Computed values

In experiments on PbSe (Fm-3m), the linear thermal expansion coefficient is 19.4 10⁻⁶/K (298 K) and the linear thermal expansion coefficient is 19.4 10⁻⁶/K (295 K). In experiments on PbSe (NaCl type, Fm-3m), the Grüneisen parameter is 1.65. In experiments on PbSe (clausthalite, Fm-3m), the standard entropy is 102.5 J/(mol K) (298.15 K). In experiments on PbSe (cubic, Fm-3m), the linear thermal expansion coefficient is 19.4 10⁻⁶/K (300 K) and the heat capacity is 50 J/(mol K) (single crystal). When lead selenide (PbSe) in #194 is calculated with DFT (PBEsol), the mean linear thermal expansion coefficient at 300 K is 18.63 10⁻⁶/K, the thermal expansion coefficient across the c axis at 300 K is 19.34 10⁻⁶/K, the thermal expansion coefficient along the c axis at 300 K is 17.21 10⁻⁶/K, the mean Grüneisen parameter at 300 K is 2.013, the heat capacity at constant pressure at 300 K is 50.86 J/(mol K) and the entropy at 298.15 K is 103.80 J/(mol K).
In the lab, Ga2O3 (C2/m) shows a linear thermal expansion coefficient of 7 10⁻⁶/K, a heat capacity of 91.8 J/(mol K) (298 K) and a standard entropy of 85.03 J/(mol K) (298 K). We ran r2SCAN meta-GGA on β-Ga2O3 in C2/m and found that its mean linear thermal expansion coefficient at 300 K is 4.605 10⁻⁶/K, its mean Grüneisen parameter at 300 K is 0.877, its heat capacity at constant pressure at 300 K is 91.70 J/(mol K) and its entropy at 298.15 K is 85.95 J/(mol K).
When ZrTi2Os3 in P-3m1 is calculated with DFT (PBEsol), the mean linear thermal expansion coefficient at 300 K is 5.765 10⁻⁶/K, the mean Grüneisen parameter at 300 K is 1.721, the heat capacity at constant pressure at 300 K is 140.52 J/(mol K) and the entropy at 298.15 K is 178.02 J/(mol K).
We ran PET-OMAD-S (machine-learned potential) on CaCd3F8 in Pm-3m and found that its mean linear thermal expansion coefficient at 300 K is 18.09 10⁻⁶/K, its mean Grüneisen parameter at 300 K is 1.949, its heat capacity at constant pressure at 300 K is 277.3 J/(mol K) and its entropy at 298.15 K is 325.8 J/(mol K).